| Formula | Symmetry | Case | Theory | Remark | Result | measured |
|---|---|---|---|---|---|---|
| tetragonal CsTlS2H2 | No. 87 | - | r2SCAN+rVV10 | - | main component Vzz of the EFG tensor at H 2.05 ×10²¹ V/m²; (Vxx − Vyy)/Vzz at the H site 0.01; H quadrupolar coupling constant CQ (absolute value) 0.142 MHz; highest NQR transition frequency for H 0.107 MHz; main component Vzz of the EFG tensor at S 16.3 ×10²¹ V/m²; (Vxx − Vyy)/Vzz at the S site 0.02 | - |
| rhombohedral Ag3SeF | No. 146 | - | r2SCAN meta-GGA | - | harmonic average of the effective mass of holes over crystal directions 0.804 m₀ | - |
| monoclinic IrCu3La6Sr2O16 | No. 12 | - | r2SCAN meta-GGA | - | bulk modulus K 134 GPa | - |
| tetragonal AuCu2SbS4 | No. 121 | negative charge carriers (e⁻) | r2SCAN + spin-orbit coupling | The undoped crystal's own electrons and holes change the coefficient by 10 μV/K or more up to 10²⁰ per cm³ at 300 K, up to 10²⁰ at 600 K and up to 10²¹ at 900 K, and the second set's often at heavier doping and lower temperature too. Those values, of which some even have their sign reversed, hang on the overlap, and on giving electrons and holes the same relaxation time. r2SCAN can close a real gap. HSE06 gives these bands a gap of 0.34 eV | thermoelectric power at 300 K and a carrier density of 1e+18 cm⁻³ 0 uV/K; thermoelectric power at 300 K and a carrier density of 1e+19 cm⁻³ -13 uV/K; thermoelectric power at 300 K and a carrier density of 1e+20 cm⁻³ -79 uV/K; thermoelectric power at 300 K and a carrier density of 1e+21 cm⁻³ -30 uV/K | - |
| hexagonal Nb3AsSe3 | No. 176 | - | r2SCAN meta-GGA | - | dNN(Nb–Se) 2.59 angstrom; dNN(Nb–As) 2.65 angstrom | - |
| hexagonal NiK3Cs2As2 | No. 194 | - | r2SCAN+rVV10 | - | ΔHf -0.40 eV per atom | - |
| monoclinic ordered Hg0.5Cd0.5Se | No. 8 | (010)-oriented surface, top layer HgCdSe2, then HgCdSe2, from the bulk band edges | HSE06 hybrid DFT | - | CBM depth below vacuum 5.34 eV | - |
| orthorhombic NaAsSe2 | No. 61 | - | r2SCANh | - | theoretical electronic band gap 1.82 eV | NaAsSe2 (Pc): optical gap = 1.87 eV (roughly, from a Tauc plot that assumes a direct gap, at room temperature, by diffuse reflectance, on a powder) |
| trigonal BiBaAtO6 | No. 149 | - | r2SCAN meta-GGA | - | ΔHf -1.27 eV per atom | - |
| amorphous Ti0.48Lu0.4Zr0.12O1.8 | - | - | r2SCAN+rVV10 | a learned potential made the glass | vibrational specific heat (harmonic, T = 100 K) 0.160 kJ/(kg K); vibrational specific heat (harmonic, T = 150 K) 0.245 kJ/(kg K); vibrational specific heat (harmonic, T = 200 K) 0.312 kJ/(kg K); vibrational specific heat (harmonic, T = 250 K) 0.362 kJ/(kg K); vibrational specific heat (harmonic, T = 300 K) 0.398 kJ/(kg K); vibrational specific heat (harmonic, T = 400 K) 0.444 kJ/(kg K) | - |
| CaCd4 | Immm | - | r2SCAN meta-GGA | - | ε2 at 0.5 eV excluding the intraband (Drude) term 50; ε2 at 0.75 eV excluding the intraband (Drude) term 34; ε2 at 1 eV excluding the intraband (Drude) term 22; ε2 at 1.25 eV excluding the intraband (Drude) term 31; ε2 at 1.5 eV excluding the intraband (Drude) term 30; ε2 at 2 eV excluding the intraband (Drude) term 17 | - |
| C2/m Ga2O3(100) on P-4m2 AlInAs2(001) [zincblende (100)] | - | - | r2SCAN+rVV10 with HSE06 band edges | - | valence band offset ΔEv (positive if lower in AlInAs2) -3.43 eV; conduction band offset ΔEc (positive if lower in AlInAs2) -0.66 eV | - |
| orthorhombic MgNa2Cl4 | No. 65 | - | HSE06+BSE | - | Eb^exc of the direct-exciton ground state 0.941 eV; energy of the lowest optically active exciton 5.732 eV; index of refraction n at a wavelength of 589 nm accounting for electron-hole attraction 1.750 | MgNa2Cl4 (Pbam): refractive index = 1.6 (at 589 nm, greatest principal value) |
| cubic NiRb2Br6 | No. 225 | - | r2SCAN+U+rVV10 | - | magnetization 0.001 T; spin polarisation P(EF) 65 % | - |
| monoclinic Ti4Tl2O9 | No. 12 | - | r2SCAN meta-GGA | - | Fröhlich polaron constant α of conduction electrons 7.05; Fröhlich electron-phonon coupling parameter for holes 7.26; effective LO phonon energy ħω_LO 49 meV | - |
| monoclinic KTeOF3 | No. 4 | - | r2SCAN shifted to the HSE06 gap | - | threshold energy for direct absorption of 1 per micrometer 6.01 eV; theoretical absorption onset energy minus bandgap 0.09 eV; threshold energy for direct absorption of 10 per micrometer 6.01 eV; direct-transition absorption coefficient α(589 nm) 0.00 per μm; theoretical maximum power conversion efficiency of a 0.5 μm thick solar cell from direct absorption 0.0 % | - |
| orthorhombic NbAl3O7 | No. 63 | - | SevenNet-l3i5 (machine-learned potential) | - | lowest zone-centre optic mode frequency (negative when imaginary) -225.6 cm^-1 | - |
| trigonal Nb2SrBa3O9 | No. 164 | Re atom occupying a Nb lattice site, 16.7% Re doping | MGGAC | - | total spin moment ms of the cell 2.019 μ_B; maximum site-projected spin moment 1.460 μ_B | - |
| monoclinic ordered CdSnSb0.5P1.5 | No. 5 | C atom occupying a Sb lattice site, Δμ at the growth limit of lowest defect ΔHf | r2SCAN+rVV10 with HSE06 band edges | - | E_form (EF at midgap) 2.82 eV | - |
| tetragonal Al2Y2La | No. 127 | - | r2SCAN meta-GGA | - | mean atomic volume 27.2 Å3/atom | - |
| cubic RhSbSe | No. 198 | P atom occupying a Se lattice site, Δμ at the growth limit of lowest defect ΔHf | r2SCAN with HSE06 band edges | - | ΔEf(q = 0) with the Fermi energy at the VBM 1.24 eV; ΔEf(q = -1) with the Fermi energy at the VBM 1.25 eV | - |
| Pd2TlH | I-4m2 | - | r2SCAN+rVV10 | - | ΔHf -0.12 eV per atom | - |
| trigonal Ba2HOBr | No. 156 | - | r2SCAN+rVV10 | - | ΔHf -2.13 eV per atom | - |
| triclinic C12H13N3O3 | No. 2 | - | r2SCAN+rVV10 | - | ΔHf -0.26 eV per atom | - |